Calculated properties

r2SCAN+rVV10 predicts that K2ZnS2 (Ibam) has a heat of formation of -1.27 eV/atom.
r2SCAN meta-GGA gives ScPt5Pb2 (I4/mmm, #139) a heat of formation of -0.62 eV/atom.
SCAN gives NiCuGa2 (I-4m2, #119) (remark: doubtful: it includes the strain energy of another functional's geometry) a heat of formation of -0.19 eV/atom.
r2SCAN meta-GGA gives YTaIr2Sb2 (Pmn21) a heat of formation of -0.89 eV/atom.
PET-OMAD-S (machine-learned potential) predicts that TaRuGe (Pnma, #62) has a heat of formation of -0.43 eV/atom.
r2SCAN meta-GGA gives Mn(IO3)2 (P2_1, #4) a heat of formation of -0.73 eV/atom. Experiment gives Mn(IO3)2 (phase not stated) a formation enthalpy of -160 kcal/mol, or -0.771 eV/atom (298 K).
PET-OMat-S (machine-learned potential) gives ordered V2In0.5Ga0.5 (C2/m, #12) a heat of formation of -0.04 eV/atom.
r2SCAN+rVV10 gives Zr3Bi2Sb (Cmcm, #63) a heat of formation of -0.63 eV/atom.
optPBE-vdW predicts that YKSTe (R3m, #160) has a heat of formation of -1.72 eV/atom.
r2SCAN meta-GGA gives GdPt2Si2 (P4/nmm, #129) a heat of formation of -1.15 eV/atom.
r2SCAN meta-GGA gives a two-dimensional structure of ZrPtSe2Te2 (Cm, #8) (1L) (remark: doubtful: it includes the strain energy of another functional's geometry) a heat of formation of -0.82 eV/atom.
r2SCAN meta-GGA predicts that Sn5(PO4)6 (R-3, #148) has a heat of formation of -2.17 eV/atom.
MS2 predicts that Li3NiCoMnO6 (C2, #5) has a heat of formation of -1.88 eV/atom.
MACE-MPA-0 (machine-learned potential) predicts that ordered MgSnP1.5Sb0.5 (C2, #5) has a heat of formation of -0.25 eV/atom.
MACE-MPA-0 (machine-learned potential) predicts that Mg2LaTaO6 (R3) has a heat of formation of -3.12 eV/atom.
r2SCAN meta-GGA gives TiNb5Mo6 (Immm) a heat of formation of -0.11 eV/atom.
r2SCAN+rVV10 gives Ge3Te2I2 (R-3m, #166) a heat of formation of -0.13 eV/atom.
DFT (PBEsol) gives TaIr3 (P6_3/mmc, #194) a heat of formation of -0.68 eV/atom.
revPBE gives K2Cd(CN)4 (Fd-3m, #227) a heat of formation of -0.07 eV/atom.
DFT (PBEsol) gives Hf5MoRu4 (P4/mmm) a heat of formation of -0.61 eV/atom.
r2SCAN meta-GGA gives AuNbS2 (P-6m2) a heat of formation of -0.95 eV/atom.
DFT (PBE) predicts that rock-salt SrO (Fm-3m, #225) has a heat of formation of -2.72 eV/atom. Experimentally, it has a formation enthalpy of -592 kJ/mol (298 K, Kubaschewski thermochemical tables).
BLYP gives Rb3NiH6 (Fm-3m, #225) a heat of formation of -0.11 eV/atom.
r2SCAN meta-GGA gives LaPd4In2Sn (R-3m, #166) a heat of formation of -0.64 eV/atom.